Simulation summary

[r2SCAN+rVV10 with HSE06 band edges] Fm-3m Ag(111) on C2/c Lu2SiO5(11-1) (remark: this method failed a lab check: a barrier's change between two metals on one substrate): n-type barrier height = 2.65 eV, p-type barrier height = 3.87 eV
[HSE06] Cd2Al2O5 (space group R3m, rhombohedral): ρ = 5.627 g/cm³, avg. NN distance rNN = 1.980 angstrom, a = 3.178 angstrom, unit-cell edge length c = 36.32 angstrom, first-shell ⟨d⟩ at the Al site = 1.957 angstrom
[r2SCAN] SrPd2Sn4 (space group Pnma, orthorhombic): density of states at the Fermi energy = 0.41 per eV per atom
[HSE06] CdZnSe2 (space group Pnma, orthorhombic), (015)-oriented surface, top layer CdSe, then Se, from the bulk band edges: surface electron affinity χ = 4.10 eV
[r2SCAN+rVV10] bismuth monophosphide (BiP) (space group C2/m, monoclinic): nearest-neighbour P–P distance = 2.21 angstrom, shortest Bi–P bond length = 2.69 angstrom
[r2SCAN+rVV10] melt-quenched amorphous Se0.57Ga0.17Ge0.14Te0.12 (remark: a learned potential made the glass; this method failed its lab check; its conductivities tend to be low): κAF(100 K) = 0.137 W/(m·K), κAF(150 K) = 0.145 W/(m·K), κAF(200 K) = 0.149 W/(m·K), κAF(250 K) = 0.151 W/(m·K), κAF(400 K) = 0.153 W/(m·K), κAF(500 K) = 0.154 W/(m·K)
[MACE-MPA-0 (machine-learned potential)] Ca2HfS4 (space group I4/mmm, tetragonal): lowest optical phonon frequency at Γ (imaginary shown as negative) = -93.56 cm-1
[HSE06] In2SeBr6 (space group I4/m): cell volume per atom = 32.6 Å3/atom
[r2SCAN] Li2PdO2 (space group Immm): net spin moment = 0.00 μB per atom
[r2SCAN+U] CuFeCm2O6 (space group P21/c, monoclinic): E above hull = 26 meV atom⁻¹, ρ = 10.2 g/cm³, M_tot = 3 μB per formula unit, SOC-corrected formation energy = -2.423 eV atom⁻¹
[r2SCAN] PdAuS2 (space group R-3m, rhombohedral): B = 72.5 GPa
[r2SCAN] La2Ni2In (space group P4/mbm, tetragonal): shear elastic modulus = 27.1 GPa, modulus of elasticity = 71.7 GPa, negative ratio of transverse to axial strain = 0.32, ρ = 7.51 g/cm³, B = 66.8 GPa, universal anisotropy factor AU = 0.61
[PBEsol] LaCoNiGa5 (space group Imm2, orthorhombic): formation energy from the elements = -0.53 eV atom⁻¹
[r2SCAN] Cu6AuZn5 (space group Immm, orthorhombic): Bader partial charge averaged over Cu sites = -0.07 e, Bader partial charge averaged over Au sites = -0.72 e, Bader partial charge averaged over Zn sites = 0.23 e
[r2SCAN+U] CaPbMn2F8 (space group Cmmm, orthorhombic): conduction-band density-of-states effective mass = 1.8 m0, effective conduction band density of states (300 K) = 6e+19 cm^-3, gap to the next-higher conduction band in the same spin channel = 0.03 eV, effective hole mass = 16 m0, hole density-of-states effective mass = 14 m0, effective density of states in the valence band at 300 K = 1.3e+21 cm^-3
[r2SCAN] CrB-type manganese monoboride: net spin moment = 1.04 μB per atom; vs observed: saturation moment per atom 0.77 μB (10 K, vibrating-sample magnetometry)